We ran r2SCAN meta-GGA on Cu6La2Sr in P6/mmm and found that its density of states within about 0.4 eV of the Fermi energy is 0.584 states/eV per atom.

We ran GAM on MoW3Se12 in R-3 and found that its ΔH_f is 0.27 eV/atom.

When KGeVTe3 in P21/m is calculated with r²SCAN+rVV10, the magnetic Curie temperature is 157 K, the molecular-field ordering temperature is 874 K, the Curie–Weiss temperature is 874 K and the energy span of the magnon dispersion is 384 meV.

We ran r2SCAN meta-GGA on Zn12Au6Rh in R-3m and found that its mean Bader effective charge Q_B of Rh is -0.45 e, its mean Bader effective charge Q_B of Au is -0.62 e and its mean Bader effective charge Q_B of Zn is 0.35 e.

When C20H13BrO2S in P-1 is calculated with HSE06 hybrid DFT, the calculated minimum vertical gap between the valence and conduction bands is 3.40 eV and the calculated energy gap including spin-orbit interaction is 3.36 eV.

Measurements on BN (F-43m) find a bulk modulus of 369 GPa (cubic). We ran r2SCAN meta-GGA on zinc-blende BN and found that its pressure coefficient of the highest-frequency mode is 3.3 cm-1/GPa, its Gruneisen parameter of the highest phonon mode is 1.24, its minimum Grüneisen coefficient of vibrational modes with wavenumbers of at least 50 cm-1 is 1.24 and its B is 392 GPa.

In the lab, K2EuGeSe5 (P21/c) shows a band gap of 1.84 eV (monoclinic). When K2EuGeSe5 in P21/c is calculated with PBE0, the calculated E_gap is 2.58 eV.

When HfO2 (P21/c) is measured, the volume is 11.53 Å³/atom (diffraction). When anatase HfO2 is calculated with optB88-vdW, the V/N is 14.2 Å³/atom.

We ran r²SCAN+rVV10 on Pm-3m TiRu(110) on F-43m InP(110) (remark: this method failed a lab check: work of separation) and found that its work per unit area to separate the interface into two free surfaces is 2.65 J/m2.

We ran r2SCAN meta-GGA on SmCo2Si2 in I4/mmm and found that its ω_p is 4.07 eV, its root-mean-square Fermi velocity is 4.61 ×10⁵ m/s, its interconnect figure of merit ρλ is 14.8 ×10⁻¹⁶ Ω m², its minimum plasma energy ħω_p is 3.42 eV, its ω_p,max is 5.12 eV and its resistivity scaling figure of merit ρλ for the best axis is 10.5 ×10⁻¹⁶ Ω m².

We ran r2SCAN meta-GGA on MgAgAs-type SnNiHf and found that its vibrational free energy at 50 K is 30 meV per atom, its vibrational free energy at 100 K is 27 meV per atom, its vibrational free energy at 200 K is 8 meV per atom, its vibrational free energy at 298 K is -21 meV per atom, its vibrational free energy at 600 K is -154 meV per atom and its vibrational free energy at 1000 K is -390 meV per atom.

We ran r2SCAN meta-GGA on AlCaBS4 in Ama2 and found that its net spin moment is 0.00 μB per atom.

When BiZnBa2As in P21/m is calculated with r²SCAN+rVV10, the vibrational free energy at 50 K is 16 meV per atom, the vibrational free energy at 100 K is 8 meV per atom, the vibrational free energy at 200 K is -24 meV per atom, the vibrational free energy at 298 K is -68 meV per atom, the vibrational free energy at 600 K is -246 meV per atom and the vibrational free energy at 1000 K is -543 meV per atom.

When substitutional Mo on the Y site (site 2 of 2) in YSi3 in I4/mmm (6.25% Mo) is calculated with optB88-vdW, the density of states within about 0.4 eV of the Fermi energy is 0.367 states/eV per atom.

When a (0001)-oriented Ti4Sc2Ba6O17 surface in P63/mmc is calculated with r2SCAN meta-GGA, the surface ionization energy is 5.49 eV.

We ran r2SCAN meta-GGA on SnCdAgCuS2Se2 in P1 and found that its calculated density is 5.311 g cm⁻³, its nearest-neighbor distance averaged over all atoms is 2.404 Å, its lattice constant a is 5.840 Å, its lattice parameter b is 5.852 Å, its unit-cell parameter c is 7.007 Å and its mean nearest-neighbour (NN) distance of silver for a coordination number of 4 is 2.597 Å.

Experiment gives IrGe1.5Se1.5 (alloy, skutterudite-type) a density of 8.89 g/cm³ (298 K, X-ray diffraction). We ran r²SCAN+rVV10 on ternary skutterudite Ge3Ir2Se3 and found that its calculated density is 8.82 g cm⁻³, its decomposition energy ΔE_d (compound minus competing phases) is -76 meV per atom and its cohesive energy (E_coh) is 4.95 eV/atom.

When TlFr2F5 in P4/mmm is calculated with r²SCAN shifted to the HSE06 gap, the photon energy at which the direct absorption coefficient reaches 1 μm⁻¹ is 5.76 eV, the calculated energy difference ΔE (absorption onset minus band gap) is 0.77 eV, the photon energy at which the direct absorption coefficient reaches 10 μm⁻¹ is 6.11 eV, the direct optical absorption coefficient α at λ = 589 nm is 0.00 per μm and the photovoltaic efficiency limit of a 0.5 μm film from direct optical transitions is 0.0 %.

We ran HSE06 hybrid DFT on Cu7Nb in Fm-3m and found that its density of states within about 0.2 eV of the Fermi energy is 0.286 states/eV per atom, its spin polarization near the Fermi level is -2.04 % and its highest spin magnetic moment among all atomic sites is 1.509 Bohr magnetons.

We ran r²SCAN+rVV10 on CoY6Br10 in P-1 and found that its V/N is 30.1 Å³/atom.

When Sc5Ru4Pd in P4/mmm is calculated with r2SCAN meta-GGA, the highest phonon energy ħω_max is 40 meV.

We ran GGA-PBEsol on ordered La4WTe2Se0.5S0.5 in C2/m (remark: without LO-TO splitting) and found that its maximum zone-center phonon frequency (no LO-TO splitting) is 217 1/cm.

We ran HSE12s on AlZnY2 in P4/mmm and found that its density of states within about 0.2 eV of the Fermi energy is 0.493 states/eV per atom, its average electron speed at the Fermi level is 4.588 10⁵ m/s, its G_H is 44.90 GPa, its VRH-averaged elastic modulus E is 109.0 GPa, its elastic tensor component C11 is 96.34 GPa and its elastic tensor component C12 is 43.99 GPa.

We ran GGA-PBEsol on PtRbCsH4 in I-4m2 and found that its V/N is 21.9 Å³/atom.